Sm3RuO7 [No. 38], at 300 K
functional: r2SCAN meta-GGA
phonon frequency at 50% of cumulative κ_lat (grain size 100 nm): 62 1/cm
phonon frequency at 90% of cumulative κ_lat (grain size 100 nm): 271 1/cm

CsFeF4 [No. 51]
functional: r2SCAN+U
distance to the convex hull: 0.0 meV/atom
crystallographic density D_x: 4.38 g/cm^3

CaGeSeO6 [No. 163]
functional: r2SCAN meta-GGA
mean Bader charge on calcium atoms: 1.69 e
mean Bader charge on germanium atoms: 2.55 e
mean Bader charge on selenium atoms: 2.93 e
mean Bader charge on oxygen atoms: -1.19 e

TbZrVO6 [Pc]
functional: r2SCAN meta-GGA
heat of formation: -3.42 eV/atom

C6Cl4O2 [P21/c]
functional: r2SCAN+D3(BJ)
remark: doubtful
hole conductivity effective mass (directional harmonic mean): 2.663 m_e

NaIO3 (sodium iodate) [No. 62], n-type conduction
functional: HSE06+SOC
Seebeck coefficient at 900 K and a carrier concentration of 1e+18 cm⁻³: -742 μV K⁻¹
Seebeck coefficient at 900 K and a carrier concentration of 1e+19 cm⁻³: -544 μV K⁻¹
Seebeck coefficient at 900 K and a carrier concentration of 1e+20 cm⁻³: -347 μV K⁻¹
Seebeck coefficient at 900 K and a carrier concentration of 1e+21 cm⁻³: -159 μV K⁻¹

BaYb2CoO5 [No. 62]
functional: r2SCAN+U
electron DOS effective mass: 12 m_e
300 K effective density of conduction-band states N_C: 1e+21 cm^-3
energy separation to the next conduction band of the same spin: 0.00 eV
absolute energy difference between the majority- and minority-spin conduction band edges: 0.29 eV
hole effective mass m_p*: 1.8 m_e
m*_DOS,h: 3.4 m_e

Ca2MnN3 [No. 64]
functional: r2SCAN meta-GGA
hole effective mass along the a axis: 1.1 m_e
hole effective mass along the c axis: 3.6 m_e
effective hole mass parallel to b: 5.4 m_e

Ga2O3 (gallium oxide) [No. 36]
functional: r2SCAN meta-GGA
V_zz(Ga): -8.91 ×10²¹ V/m²
EFG asymmetry (Ga): 0.26
magnitude of e²qQ/h at the Ga site: 36.8 MHz
highest Ga NQR frequency: 18.6 MHz
experiment: Ga2O3 (C2/m): quadrupole coupling 17.4 MHz (for Ga, for ⁶⁹Ga at the four-coordinate site, the larger coupling, by solid-state NMR, on a powder)

SrMg2Bi2 [No. 139], +2% biaxial strain in the (001) plane
functional: PBEsol+D3
remark: without LO-TO splitting
ω_max(Γ): 257 1/cm

ScAgCuIn [No. 216]
functional: DFT (PBEsol)
incompressibility: 105 GPa

hexagonal MgB2(10-11) grown on tetragonal MoB(001)
functional: r2SCAN+rVV10
W_sep: 3.74 J/m2
smallest cross-interface atomic separation: 1.76 Å
V_CPD: -1.10 eV

BaZrN2 [No. 122]
functional: r2SCAN shifted to the HSE06 gap
optical absorption edge at 1 μm⁻¹ (direct transitions only): 3.25 eV
calculated absorption onset relative to the band gap: 0.11 eV
optical absorption edge at 10 μm⁻¹ (direct transitions only): 3.40 eV
direct optical absorption coefficient α at λ = 589 nm: 0.00 per μm
photovoltaic efficiency limit of a 0.5 μm film from direct optical transitions: 2.5 %

K2HgMnCl6 [No. 2]
functional: r2SCAN+U+rVV10
NN Mn–Cl separation: 2.51 Å
NN Hg–Cl separation: 2.62 Å
NN K–Cl separation: 3.12 Å

NaAgAl2Te4 [I-4]
functional: r2SCAN+rVV10
valence-band separation E_v1 − E_v2: 0.21 eV

Zr2MnFe3 [No. 194]
functional: r2SCAN meta-GGA
shear modulus G: 78.7 GPa
elastic modulus (E): 196 GPa
lateral contraction ratio ν: 0.25
crystallographic density D_x: 7.34 g/cm^3
bulk modulus −V(∂P/∂V): 128 GPa
Ranganathan–Ostoja-Starzewski anisotropy index: 0.10

Fe4Ni15Sb [No. 123]
functional: r2SCAN meta-GGA
mean Bader charge on iron atoms: 0.53 e
mean Bader charge on nickel atoms: -0.16 e
mean Bader charge on antimony atoms: 0.30 e

NbRu5Si4 [No. 123]
functional: r2SCAN meta-GGA
stiffness matrix element C11: 502 GPa
stiffness matrix element C12: 144 GPa
stiffness matrix element C13: 172 GPa
stiffness matrix element C33: 449 GPa
stiffness matrix element C44: 68.8 GPa
stiffness matrix element C66: 74.1 GPa

AuRhS2 [No. 13]
functional: r2SCAN meta-GGA
electron DOS effective mass: 0.74 m_e
300 K effective density of conduction-band states N_C: 1.6e+19 cm^-3
energy separation between the two lowest conduction bands: 0.26 eV
hole effective mass m_p*: 0.29 m_e
m*_DOS,h: 0.59 m_e
effective DOS N_v (T = 300 K): 1.2e+19 cm^-3

In2AlPSb2 [No. 8]
functional: PET-OMat-S (machine-learned potential)
remark: without LO-TO splitting
ω_max(Γ): 392 1/cm

TiRhIrPt [No. 47]
functional: r2SCAN meta-GGA
V_zz(Ti): 0.76 ×10²¹ V/m²
EFG asymmetry (Ti): 0.08
magnitude of e²qQ/h at the Ti site: 4.55 MHz
highest Ti NQR frequency: 0.974 MHz
V_zz(Rh): -2.21 ×10²¹ V/m²
EFG asymmetry (Rh): 0.93

Dy-124 (Ba2DyCu4O8)
functional: r2SCAN meta-GGA
stiffness matrix element C44: 18.3 GPa
stiffness matrix element C55: 83.5 GPa
stiffness matrix element C66: 59.8 GPa

non-crystalline Y–O (40 at.% Y and 60 at.% O), Au replacing Y, mean over sites
functional: HSE06 hybrid DFT
remark: this method failed its lab check; a learned potential made the glass
effective Hubbard correlation energy U of the defect in the -1 charge state: -0.56 eV

Y3Ni4In2 [No. 12]
functional: r2SCAN meta-GGA
mean Bader charge on yttrium atoms: 1.59 e
mean Bader charge on nickel atoms: -0.99 e
mean Bader charge on indium atoms: -0.42 e

Ti6Ni5Ga [No. 2]
functional: r2SCAN meta-GGA
stiffness matrix element C24: 1.0 GPa
stiffness matrix element C25: -5.3 GPa
stiffness matrix element C26: -2.0 GPa
stiffness matrix element C34: 1.8 GPa
stiffness matrix element C35: -0.3 GPa
stiffness matrix element C36: -7.0 GPa

Ga4AlSb5 [No. 160], O replacing Sb, site 3a at 0 0 0.85
functional: HSE06 hybrid DFT
(+/−) CTL above the VBM: 0.46 eV
(+/−) CTL below the CBM: 0.51 eV

CuScS2 [No. 156], Mg replacing Sc, in the growth that favours it most
functional: r2SCAN with HSE06 band edges
defect formation energy with E_F halfway between the VBM and CBM: -0.08 eV

RhB2 [No. 59]
functional: HSE06 hybrid DFT
cell volume per atom: 9.1 A^3/atom

Li2SnSiS4 [Cm]
functional: r2SCAN+SOC
valence-band spin splitting Δ_v: 4 meV
α (VB spin splitting): 0.17 eV Å
magnitude of the conduction-band spin splitting: 270 meV

AgMg2GaSe4 [No. 121]
functional: r2SCAN+rVV10
mean Bader charge on silver atoms: 0.32 e
mean Bader charge on magnesium atoms: 1.65 e
mean Bader charge on gallium atoms: 1.12 e
mean Bader charge on selenium atoms: -1.18 e

rock-salt magnesium oxide, O vacancy
functional: r2SCAN with HSE06 band edges
remark: further charges may be stable
ZPL position for hole capture by a center of charge 0: 3.92 eV
lattice relaxation energy for hole capture by the 0 charge state: 1.18 eV
mean phonon energy ħω for hole capture at q = 0: 69 meV
lower-bound estimate of the Huang–Rhys parameter S for hole trapping in charge state 0: 17.3
classical NMP hole-capture barrier (initial charge state 0): 1.58 eV
PL band maximum ħω_max for radiative capture of a VBM hole in charge state 0: 2.73 eV

Ti3SnO [No. 63]
functional: r2SCAN meta-GGA
spectral reflectance R(λ) at 450 nm: 50 %
spectral reflectance R(λ) at 550 nm: 51 %
spectral reflectance R(λ) at 633 nm: 54 %
spectral reflectance R(λ) at 650 nm: 54 %